Calculated properties

orthorhombic silver antimony disulfide (#62) by SevenNet-0+D3(BJ) (machine-learned potential) -> lowest zone-center optical phonon frequency (negative if imaginary) 12.11 1/cm
La2RhAgAu (P21/m) by r2SCAN meta-GGA -> free-carrier plasma energy without interband screening 2.95 eV, lowest principal unscreened plasma frequency 2.67 eV, energy of the lowest-lying plasmon 11.00 eV, plasmonic figure of merit −ε′/ε″ at 633 nm 0.02, solar absorptance of an opaque sample 44 %, visible light transmittance of a 10 nm film 29 %
tetragonal Mg4AgZn (#97) by r2SCAN meta-GGA -> phonon free energy Fph(50 K) 30 meV per atom, phonon free energy Fph(100 K) 26 meV per atom, phonon free energy Fph(200 K) 7 meV per atom, phonon free energy Fph(298 K) -24 meV per atom, phonon free energy Fph(600 K) -159 meV per atom, phonon free energy Fph(1000 K) -398 meV per atom
tetragonal NbRu5Al4 (#123) by BEEF-vdW -> volume 14 A^3/atom
monoclinic Sr3Sn2N2 (#11) by r2SCAN+rVV10 -> mean Bader atomic volume of strontium 19.9 Å3, mean Bader atomic volume of tin 36.8 Å3, mean Bader atomic volume of nitrogen 19.7 Å3
RbTlCo2Br6 (C2/c) by r2SCAN+U+rVV10 -> Rb 4p orbital occupancy per atom 6.0, centre of gravity of the occupied Rb 4p states with respect to the top of the valence band -10.24 eV, Tl 6s orbital occupancy per atom 1.9, centre of gravity of the occupied Tl 6s states with respect to the top of the valence band -3.53 eV, Tl 6p orbital occupancy per atom 0.9, Co 3d orbital occupancy per atom 7.3
La2Mg6Si3 (P-62m) by r2SCAN meta-GGA -> ΔEf -0.4 eV/atom
orthorhombic SrPtZn2 (#63) by r2SCAN meta-GGA -> volume 22 A^3/atom
clinopyroxene CaZnGe2O6 (#15), Ge vacancy (V_Ge) by r2SCAN with HSE06 band edges -> (+/2+) charge transition level above the VBM 0.81 eV, (+/2+) charge transition level below the CBM 3.69 eV, (0/+) charge transition level above the VBM 1.19 eV, (0/+) charge transition level below the CBM 3.32 eV, (-/0) charge transition level above the VBM 2.29 eV, (-/0) charge transition level below the CBM 2.22 eV
orthorhombic RuOF3 (#19), 300 K by r2SCAN meta-GGA -> κL along a in a single 100 nm grain 2.3 W/m-K, lattice thermal conductivity along the b axis within a single 100 nm grain 4.3 W/m-K, κL along c in a single 100 nm grain 2.5 W/m-K
trigonal silver hexafluorotantalate (#163) by r2SCAN meta-GGA -> theoretical Eg 3.9 eV
orthorhombic YMgNi2 (#38) by r2SCAN meta-GGA -> real part of the relative permittivity at 633 nm -4.6, imaginary part of the dielectric function at 633 nm 19
cubic MgSc2Te4 (#227) by r2SCAN+rVV10 -> EFG asymmetry (Te) 0.00
Fm-3m Cu(100) on I41/a CaWO4(001) by r2SCAN+rVV10 -> closest atomic contact across the interface 2.09 Å, dipole potential step across the interface 0.804 eV
AgAsSe2 (R-3m) by HSE06 + SOC -> intrinsic charge-carrier density (ni, 300 K) 1.3e+16 per cm³, intrinsic charge-carrier density (ni, 600 K) 2e+18 per cm³, intrinsic charge-carrier density (ni, 900 K) 1.5e+19 per cm³
trigonal ordered HgSe0.5Te0.5 (#156), lattice parameters set to Cd2SeTe values by SG4 -> lowest zone-center optical phonon frequency (negative if imaginary) 15.40 1/cm
monoclinic YMo2SbO9 (#15), Sb-site Te (Te_Sb), in the growth regime where the defect forms most readily by r2SCAN with HSE06 band edges (remark: further charges may be stable) -> defect formation energy ΔHD,q (q = +1, EF = EV) -1.89 eV
orthorhombic SrRuAl4 (#51) by r2SCAN meta-GGA -> Ru 4d orbital occupancy per atom 7.8, ruthenium 4d band centre (filled states only, Fermi level at zero) -2.42 eV, Al 3p orbital occupancy per atom 2.2, aluminum 3p band centre (filled states only, Fermi level at zero) -2.90 eV
cubic SrCu3Hf4O12 (#204) by r2SCAN+U -> distance to the convex hull 40 meV per atom, density 8.41 g/cm³, formation energy with SOC -2.892 eV/atom
monoclinic Y2MgMnO6 (#14) by r2SCAN+U -> Y a-axis RMS displacement at 298 K 0.066 Å, √⟨u_b²⟩ of Y at 298 K 0.061 Å, rms displacement of Y along c at 298 K 0.066 Å, Mg a-axis RMS displacement at 298 K 0.066 Å, √⟨u_b²⟩ of Mg at 298 K 0.066 Å, rms displacement of Mg along c at 298 K 0.062 Å
tetragonal Ba2LaZn2TaO8 (#123), conduction-band electrons by HSE06 + SOC -> Seebeck coefficient at 900 K and a carrier concentration of 1e+18 cm⁻³ -550 μV K⁻¹, Seebeck coefficient at 900 K and a carrier concentration of 1e+19 cm⁻³ -353 μV K⁻¹, Seebeck coefficient at 900 K and a carrier concentration of 1e+20 cm⁻³ -157 μV K⁻¹
pyrite-type platinum diantimonide by HSE06 hybrid DFT -> volume 23 A^3/atom [experiment: volume = 22.28 Å³/atom (diffraction)]
tetragonal Ta4Rh5In (#123) by r2SCAN meta-GGA -> average Ta Bader charge 1.14 e, average Rh Bader charge -1.01 e, average In Bader charge 0.53 e
cubic SrInSn4 (#216) by r2SCAN meta-GGA -> electric field gradient Vzz at Sr 0.00 ×10²¹ V/m², electric field gradient Vzz at In 0.00 ×10²¹ V/m², electric field gradient Vzz at Sn 5.18 ×10²¹ V/m², EFG asymmetry (Sn) 0.00